First-principles data

B2 OsZr
functional: DFT (PBEsol)
formation energy: -0.6 eV per atom

Sn<sub>3</sub>Sb<sub>4</sub> in No. 176
functional: DFT-LDA
lowest optical phonon at the zone centre (negative if imaginary): -42.05 cm⁻¹

PtLaSi in No. 109
functional: PET-MAD, harmonic, on a structure that the potential relaxed and DFT didn't
lowest optical phonon at Γ (negative if imaginary) by a learned potential: 59 cm⁻¹
highest phonon at Γ without the LO shift by a learned potential: 298 cm⁻¹
lowest phonon among the waves that double the cell (negative if imaginary) by a learned potential: 36 cm⁻¹
most imaginary phonon (negative, or 0 if there is none) by a learned potential: 0 cm⁻¹
top of the phonon spectrum by a learned potential: 299 cm⁻¹
mean phonon frequency by a learned potential: 133 cm⁻¹

Sn<sub>2</sub>LaSrAs<sub>3</sub> in No. 160
functional: r2SCAN with spin-orbit coupling
share of the conduction edge's spins on one axis in r2SCAN: 50 %
spin splitting at the conduction edge in r2SCAN: 34 meV
share of the valence edge's spins on one axis in r2SCAN: 50 %
spin splitting at the valence edge in r2SCAN: 26 meV
Rashba coefficient of the conduction edge in r2SCAN: 0.91 eV Å

MnRbOCl<sub>2</sub> in No. 140
functional: r2SCAN+U
largest atomic moment: 3.13 μB
magnetisation: 0.00 T

SrPd3Ga2 in P6/mmm
functional: DFT (PBEsol)
formation energy: -0.8 eV per atom

TlBiI<sub>4</sub>O<sub>12</sub> in No. 18
functional: r2SCAN+rVV10
formation energy: -0.6 eV per atom

VPO<sub>3</sub>, sheet, 2L, θ = 180°, O atop O
functional: PET-OMat-S+D3(BJ) (machine-learned potential)
binding energy of the two layers: 0.261 J/m²

tetragonal thallium indium telluride in No. 140
functional: DFT (r2SCAN)
volume: 34 Å³ per atom
measured: volume = 32.38 Å³/atom (diffraction)

SnSi<sub>2</sub>Ge<sub>3</sub> in No. 44
functional: DFT-LDA
formation energy: 0.0 eV per atom

NiHfSi in No. 216, under 8 GPa pressure
functional: PET-OMat-S (machine-learned potential)
lowest optical phonon at the zone centre (negative if imaginary): 259.2 cm⁻¹
mean lattice thermal conductivity at 300 K: 44.07 W/(m K)
mean lattice thermal conductivity at 300 K with a single isotope of each element: 44.94 W/(m K)

Nb<sub>5</sub>Ti<sub>2</sub>HfP in No. 63, nonmagnetic calculation
functional: DFT (r2SCAN)
density: 8.14 g/cm³
cohesive energy: 6.08 eV/atom
states at Fermi level: 1.152 per eV per atom

PbTiGeO5 in P1
functional: DFT (r2SCAN)
net magnetic moment: 0.0 μB per atom

Hf<sub>3</sub>P in No. 82
functional: r2SCAN, from the Fermi surface
mean plasma frequency: 1.56 eV

LiSmS2 in R-3m
functional: vdW-DF-cx
density: 4.42 g/cm³
energy above competing phases: 9 meV/atom

TiCu<sub>4</sub>Se<sub>4</sub> in No. 215
functional: DFT (r2SCAN)
electronic permittivity by r2SCAN: 9.61

TiMoCu2 in P-6m2
functional: DFT (r2SCAN)
formation energy: 0.3 eV per atom

Mo<sub>2</sub>Ti<sub>3</sub>Si<sub>3</sub>N in No. 193
functional: DFT (r2SCAN)
net magnetic moment: 0.0 μB per atom

rocksalt calcium monosulfide
functional: DFT (PBEsol)
remark: without LO-TO splitting
highest zone-center phonon frequency: 231 cm⁻¹
measured: highest zone-centre phonon = 229 cm⁻¹ (single crystal, infrared reflection)

RaBaTi2O6 in R3m
functional: DFT (r2SCAN)
theoretical band gap: 3.1 eV

AgReO<sub>4</sub> (silver(I) perrhenate) in No. 88, element: O
functional: r2SCAN, with a core hole
mean O 1s binding energy with a core hole: 529.17 eV
range of the O 1s binding energies over the sites: 0.00 eV

spinel Rh<sub>2</sub>MgO<sub>4</sub>
functional: hybrid DFT (HSE06)
theoretical least direct gap: 3.12 eV

MoP (molybdenum monophosphide) in No. 187
functional: DFT (r2SCAN)
resistivity times mean free path, ρλ (in the basal plane): 13.08 10⁻¹⁶ Ω m²
resistivity times mean free path, ρλ (along c): 9.190 10⁻¹⁶ Ω m²

TaW<sub>3</sub> in No. 131
functional: RPBE
theoretical band gap: 0.0 eV

ZnNiMn2F8 in Immm
functional: DFT (PBE)
density: 4.22 g/cm³
energy above competing phases: 39 meV/atom
cohesive energy: 4.08 eV/atom

BiNbO4 in P-1
functional: DFT (r2SCAN)
net magnetic moment: 0.0 μB per atom

RhAlO<sub>3</sub> in No. 12
functional: DFT (r2SCAN)
electronic permittivity: 5.18
lowest optical vibration at Γ: 141 cm⁻¹
highest vibration at Γ, with the longitudinal shift: 885 cm⁻¹
mean frequency of the polar vibrations: 466 cm⁻¹

GeSb2S2Te2 in R3m, sheet, 1 layer
functional: r2SCAN+rVV10
cleavage energy: 0.3 J/m²

wurtzite aluminium antimonide in No. 186
functional: DFT (r2SCAN)
formation energy: -0.3 eV per atom
measured: AlSb (F-43m): formation enthalpy = -12.034 kcal/mol (298 K)

LiPbBr3 in Cmcm
functional: DFT (r2SCAN)
formation energy: -1.3 eV per atom

AgBaAs in No. 194, Se-for-As substitution, sublattice concentration 1/8
functional: DFT (PBE)
theoretical gap between filled and empty levels: 0.000 eV

HgCa<sub>2</sub>N<sub>2</sub> in No. 139
functional: r2SCAN+rVV10
density: 6.07 g/cm³
cohesive energy: 3.68 eV/atom
states at Fermi level: 0.065 per eV per atom